Measured properties

Mo2S3 (P21/m, Z = 2, diffraction) | measured | unit-cell volume 164.8 Å³, or 16.48 Å³ per atom
N3H22BiC6OCl6 (P-1, 78 atoms per cell, 296 K, diffraction) | measured | unit-cell volume 880.5 Å³, or 11.29 Å³ per atom
SrHg (CsCl type, Pm-3m, 2 atoms per cell) | measured | unit-cell volume 60.7 Å³, or 30.35 Å³ per atom
BaAg2SnS4 (I222, 16 atoms per cell, single crystal, single-crystal X-ray diffraction) | measured | unit-cell volume 398.9 Å³, or 24.93 Å³ per atom
LiRhF6 (R-3, hexagonal axes, Z = 3, diffraction) | measured | unit-cell volume 295.9 Å³, or 12.33 Å³ per atom
ErAgW2O8 (C2/m, Z = 4, diffraction) | measured | unit-cell volume 605 Å³, or 12.60 Å³ per atom
Nb3Si (Ti3P type, P42/n, 32 atoms per cell) | measured | unit-cell volume 542.1 Å³, or 16.94 Å³ per atom
Cs2K2TeO5 (P42/mnm, Z = 4) | measured | unit-cell volume 805.2 Å³, or 20.13 Å³ per atom
FeTa2O6 (tapiolite, P42/mnm, Z = 2) | measured | unit-cell volume 208.9 Å³, or 11.61 Å³ per atom
Na3Ca3GaP4 (P63mc, 22 atoms per cell, 200 K, diffraction) | measured | unit-cell volume 512.8 Å³, or 23.31 Å³ per atom
FeTe (tetragonal, P4/nmm, Z = 2, polycrystal, 300 K, XRD Rietveld refinement) | measured | unit-cell volume 91.75 Å³, or 22.94 Å³ per atom
BaPt4Ge12 (Im-3, 34 atoms per cell, powder, 295 K, Guinier X-ray diffraction) | measured | unit-cell volume 656.9 Å³, or 19.32 Å³ per atom
CaPt2Si2 (P4/nmm, Z = 2, single crystal, 293 K, single-crystal X-ray diffraction) | measured | unit-cell volume 174.9 Å³, or 17.49 Å³ per atom
AmN (NaCl type, Fm-3m, Z = 4) | measured | unit-cell volume 124.3 Å³, or 15.53 Å³ per atom
CeMg3 (BiF3 type, Fm-3m, 16 atoms per cell, powder, X-ray Rietveld refinement) | measured | unit-cell volume 408.8 Å³, or 25.55 Å³ per atom
TiN (Fm-3m, Z = 4, diffraction) | measured | unit-cell volume 75.96 Å³, or 9.49 Å³ per atom
C4H3O2N2F (P21/c, Z = 4, 293 K, diffraction) | measured | unit-cell volume 482.4 Å³, or 10.05 Å³ per atom
NiBr2 (R-3m, hexagonal axes, Z = 3, diffraction) | measured | unit-cell volume 217.9 Å³, or 24.21 Å³ per atom
HfB2 (AlB2 type, P6/mmm, Z = 1) | measured | unit-cell volume 29.64 Å³, or 9.88 Å³ per atom
Ba(AgAs)2 (I4/mmm, 10 atoms per cell, single crystal, 295 K, single-crystal and powder X-ray diffraction) | measured | unit-cell volume 230.2 Å³, or 23.02 Å³ per atom
K2MnF6 (P63mc, 18 atoms per cell, powder, Debye-Scherrer X-ray diffraction) | measured | unit-cell volume 260 Å³, or 14.44 Å³ per atom
Ta2Te3 (C2/m, Z = 4, diffraction) | measured | unit-cell volume 516.5 Å³, or 25.83 Å³ per atom
ZrV2Ga4 (I4/mmm, 14 atoms per cell) | measured | unit-cell volume 217.4 Å³, or 15.53 Å³ per atom
Be2Zr (C32, P6/mmm, 3 atoms per cell) | measured | unit-cell volume 41.29 Å³, or 13.76 Å³ per atom